Compound & Space group & Case & Method & Remark & Result & observed \\
\hline
SrWN3 & P1 & - & DFT-r2SCAN & - & effective hole mass along a direction tilted 29° from the normal to the b–c plane 1.1 mₑ; hole effective mass at 5° from [11̄1̄] 1.3 mₑ; hole effective mass at 3° from [011̄] 33 mₑ & - \\
molybdenite (MoS₂) & P6₃/mmc & chlorine-tungsten pair (Cl_S–W_Mo) & DFT-HSE06 & - & net magnetic moment of the defect with charge +1 0 μB; net magnetic moment of the defect with charge 0 1 μB & - \\
yttrium vanadium oxide YVO₄ & I4₁/amd & substitutional barium on the yttrium site, 1 in every 6 substituted & WC & doubtful: the moment doesn't fit the electron count, so bands are partly filled on this k-mesh & cell spin magnetic moment 0.522 μB; maximum spin magnetic moment on a single atom 0.053 μB & - \\
HgGeSe (110) & P2₁/m & - & r2SCAN+rVV10 & - & E_surf 0.36 J/m^2 & - \\
zinc-blende CdTe & F4̄3m & cadmium-on-tellurium antisite defect & DFT-HSE06 & - & PL band width W(300 K) for hole capture by the +1 state 0.39 eV & - \\
KCuPO4·H2O & P21/c & - & r2SCAN+U & - & P 3p orbital occupancy per atom 1.1; P 3p-band center vs. VBM (occupied states) -5.06 eV; O 2p orbital occupancy per atom 5.1; O 2p-band center vs. VBM (occupied states) -2.95 eV & - \\
PtRh₂ intermetallic & P3̄m1 & - & OFR2 & - & V/N 14.1 Å3/atom & - \\
rhombohedral Ge₄As₂Te₇(0001) on a tetragonal BaWO₄(112) substrate & - & - & r2SCAN+rVV10 & - & ideal work of separation (W_sep) 0.385 J/m^2; closest atomic contact across the interface 2.99 Å; interface dipole potential step ΔV -0.380 eV & - \\
magnesium telluride MgTe₂ & Pnnm & - & r2SCAN+rVV10 & - & G 20.2 GPa; Young's modulus E 52.2 GPa; Poisson's ratio 0.29; ρ 5.15 g cm⁻³; bulk modulus B 41.7 GPa; universal elastic anisotropy index 1.2 & - \\
silver bismuth fluoride Ag₅BiF₈ & I4̄ & - & DFT-r2SCAN & - & mean Bader charge on silver atoms 0.76 e; mean Bader charge on bismuth atoms 2.25 e; mean Bader charge on fluorine atoms -0.76 e & - \\
BaAg2MnSe4 & I222 & on the lattice of BaAg2MnS4 & DFT-PBEsol & - & magnetic moment 0.40 μ_B/atom & - \\
K₂CP₂ & C2/m & - & DFT-PBEsol & - & V/N 27.9 Å3/atom & - \\
W₂RuPt₉ intermetallic & P4/mmm & - & DFT-r2SCAN & - & elastic stiffness coefficient c33 379.1 GPa; elastic stiffness coefficient c44 129.8 GPa; Poisson's ratio (Hill) 0.342; polycrystalline longitudinal elastic wave velocity vl 4.559 km/s; transverse acoustic velocity vT in polycrystalline form 2.235 km/s; θD from the mean sound velocity 301.9 K & - \\
AuHg2GaTe4 & I-4 & - & DFT-PBEsol & without LO-TO splitting & highest phonon wavenumber at q = 0 (without LO–TO splitting) 196 1/cm & - \\
single-layer Bi₂Te₃/AuAl₂(111) interface & - & - & r2SCAN+rVV10 & - & unrelaxed W_sep 0.765 J/m^2; monolayer–substrate separation 2.75 Å; work function Φ of the contact 4.39 eV; vacuum level shift on adding the 2D layer -0.231 eV & - \\
TmZnGa & P63/mmc & - & DFT-r2SCAN & - & minimum Zn–Ga interatomic distance 2.49 Å; minimum Tm–Zn interatomic distance 3.06 Å & - \\
CrCo4 & I4/m & - & PET-OMat-S (machine-learned potential) & - & elastic stiffness coefficient c44 162.0 GPa; Poisson's ratio (Hill) 0.159; polycrystalline longitudinal elastic wave velocity vl 5.655 km/s; transverse acoustic velocity vT in polycrystalline form 3.602 km/s; θD from the mean sound velocity 532.2 K & - \\
InSiTe3 & P-31m & at 300 K & r2SCAN+rVV10 & - & lattice thermal conductivity 1.9 W m-1 K-1; monoisotopic lattice thermal conductivity 1.9 W m-1 K-1; κL at 100 nm grain size 1.3 W m-1 K-1; lattice contribution to the thermal diffusivity 1.5 mm²/s; volumetric heat capacity at constant volume 1.25 MJ/(m³ K); Cv-weighted anharmonic phonon linewidth as % of frequency 2.3 & InSiTe3 (P-3): thermal conductivity = 0.75 W/(m K) (polycrystal, 95% dense, 295 K, laser flash) \\
Rb3Pb2Br2Cl5 & I4/mmm & - & r2SCAN+rVV10 & - & convex hull distance ΔE_hull 65 meV/atom; cohesive energy 3.25 eV atom⁻¹; ρ 3.82 g cm⁻³; formation enthalpy with spin-orbit coupling -1.684 eV atom⁻¹ & - \\
ilmenite FeTiO3 & R-3 & - & DFT (LDA) & - & formation energy from the elements -2.46 eV atom⁻¹ & formation enthalpy = -297.9 kcal/mol (ilmenite, 298 K) \\
ordered Ba₀.₅Ca₀.₅InI₃ & R3 & - & r2SCAN+rVV10 & - & minimum Ca–I interatomic distance 3.11 Å; minimum Ba–I interatomic distance 3.39 Å; minimum In–I interatomic distance 3.43 Å & - \\
VCo8 & I4/mmm & - & DFT-r2SCAN & - & formation energy from the elements 0.01 eV atom⁻¹ & - \\
TaFeRuAl intermetallic & F4̄3m & - & DFT-r2SCAN & - & Fröhlich α (electrons) 0.160; conduction-band polaron binding energy 5.9 meV; electron polaron mass 0.26 mₑ; hole Fröhlich coupling constant 0.209; Eb (hole polaron) 7.7 meV; effective mass of the hole polaron 0.49 mₑ & - \\
tetradymite-type Bi₂Te₂Se & - & uniaxial ε_[112̄0] = +4.5%, ε⊥ = 0 & GFN1-xTB (tight binding) & - & strain energy per atom 13.74 meV/atom; axial stress under uniaxial loading (tensile positive) 3.186 GPa & - \\